[r2SCAN meta-GGA] tetragonal NiS2 [P-4m2]: photon-energy span of the optically clear window above the lowest-lying plasmon mode = 0.00 eV, bandwidth of hyperbolic dispersion = 0.00 eV, C*ab = 5, lightness L* = 81, a* = -1, b* = 4
[DD-r2SCANH with spin-orbit coupling] rhombohedral AlRh(BO3)2 [R-3]: energy by which the lowest direct gap exceeds the band gap with the DD-r2SCANH functional = 0.14 eV
[r2SCAN+rVV10] LuAcSi [I4/mmm]: density = 8.26 g/cm^3, energy relative to competing phases = 22 meV atom⁻¹, cohesive energy (E_coh) = 5.02 eV atom⁻¹, DOS at EF = 0.55 per eV per atom
[DFT (PBEsol)] hexagonal NbFeB [P-62m]: density = 8.23 g/cm^3, DOS at EF = 0.65 per eV per atom
[LAK] ZnTe, +0.5% biaxial strain parallel to (001): electron effective mass = 0.11 m0 [experiment: unstrained ZnTe (F-43m): electron mass = 0.13 m_e]
[r2SCAN meta-GGA] hexagonal CdSe [P6_3/mmc]: density = 6.805 g/cm^3, average nearest-neighbor distance ⟨dNN⟩ = 2.858 Å, unit cell dimension a = 4.022 Å, c lattice constant = 6.668 Å, min. NN distance for Cd = 2.858 Å [experiment: CdSe (P63mc): density = 5760 kg/m³]
[HSE06 hybrid DFT] orthorhombic RbCoO2 [Pna2_1]: Heyd–Scuseria–Ernzerhof (HSE06) energy gap Eg = 3.15 eV
[HSE06 hybrid DFT] LiAlSiO4 [I212121]: calculated direct band gap = 6.87 eV
[WC] CdHgZn3S5 [R3m], -0.8% biaxial strain in the (0001) plane: hole effective mass mh* harmonically averaged over directions = 0.358 m0, E_strained − E_unstrained = 0.953 meV atom⁻¹, average in-plane normal stress (+ tensile, − compressive) = -0.947 GPa
[PBE0] trigonal Pb3Hf2TiO9 [P3m1]: calculated band gap Eg = 4.80 eV
[r2SCAN+U] rhombohedral Ba2ScWO6 [R-3m]: largest local moment = 0.43 μ_B, saturation magnetization = 0.00 T, energy advantage of parallel spin alignment over the best alternative arrangement = -4 meV per magnetic atom
[vdW-DF-cx] monoclinic SnPtS2Se2 [Pm], sheet, 2-layer (remark: doubtful): conduction band minimum below the vacuum level = 5.23 eV
[r2SCAN with spin-orbit coupling] rhombohedral TlPbSeF [R3m]: fraction of the CBM spin texture along a single axis (r2SCAN) = 55 %, valence-band-edge valley splitting calculated with r²SCAN = 0.000 meV
[DFT (PBEsol)] tetragonal B3N2As [I-4m2], +0.8% biaxial strain parallel to (001): volume = 8.2 Å3/atom
[r2SCAN+rVV10] monoclinic MoOCl [P2_1/m]: volume = 16.3 Å3/atom
[AM05] hexagonal WN [P-6m2]: density of electronic states g(E) within roughly 0.2 eV on either side of the Fermi level = 0.487 states/eV per atom, average band velocity magnitude at EF = 7.385 10⁵ m/s
[r2SCAN meta-GGA] cubic RbCuCl2 [Pa-3]: modulus of rigidity (G) = 3 GPa, Young's modulus of elasticity = 8 GPa
[r2SCAN+rVV10] monoclinic TiSe3 [P2_1/m], spin polarization neglected: density = 5.44 g/cm^3, cohesive energy (E_coh) = 4.22 eV atom⁻¹
[r2SCAN meta-GGA] orthorhombic K3TaO4 [Pmn2_1]: magnetic moment = 0.00 Bohr magnetons per atom
[r2SCAN meta-GGA] monoclinic Na2Sr2Ti4VSi2O16(PO4) [Pc]: electronic dielectric constant = 3.50, frequency of the lowest-lying optic mode at the zone centre = 37 cm⁻¹, maximum zone-center phonon frequency with LO-TO splitting = 1099 cm⁻¹, mean polar phonon frequency = 179 cm⁻¹
[r2SCAN+SOC] tetragonal TiNb2Ru3 [P4/mmm]: volume = 15.3 Å3/atom
[r2SCAN meta-GGA] monoclinic Li4FeSb2 [Cm]: volume = 19.0 Å3/atom
[r2SCAN+rVV10] hexagonal Ca3CrN3 [P6_3/m]: magnetic moment = 0.00 Bohr magnetons per atom
[r2SCAN meta-GGA] Hf2OsIr5 [I4/mmm]: density = 20.41 g/cm^3, energy relative to competing phases = 56 meV atom⁻¹, cohesive energy (E_coh) = 7.77 eV atom⁻¹, DOS at EF = 0.71 per eV per atom
[rev-vdW-DF2] tetragonal PbI2 [P4/nmm]: volume = 38.4 Å3/atom [experiment: PbI2 (R-3m): volume = 41.84 Å³/atom (diffraction)]
[r2SCAN meta-GGA] orthorhombic Sr2C2S [Cmme]: density = 3.33 g/cm^3, energy relative to competing phases = 32 meV atom⁻¹, cohesive energy (E_coh) = 5.39 eV atom⁻¹
[SCAN] NbAs [I41md]: calculated band gap Eg = 0.00 eV [experiment: band gap = 0 eV (a metal, no gap)]
[r2SCAN meta-GGA] monoclinic LiSmP4O12 [C2/c]: density = 3.48 g/cm^3, energy relative to competing phases = -21 meV atom⁻¹
[PET-OMAD-S (machine-learned potential)] orthorhombic AgAuS [Cmcm] (remark: without LO-TO splitting): highest-frequency Γ mode without LO–TO splitting = 324 cm⁻¹
[r2SCAN meta-GGA] NiMnF8 [Imm2]: volume = 11.0 Å3/atom
[HSE06 hybrid DFT] tetragonal LiTaWO6 [P-42_1m]: calculated band gap Eg = 4.41 eV
[HSE06 hybrid DFT] tetragonal Rb4ScCr2F12 [I4_1md]: magnetic moment = 0.00 Bohr magnetons per atom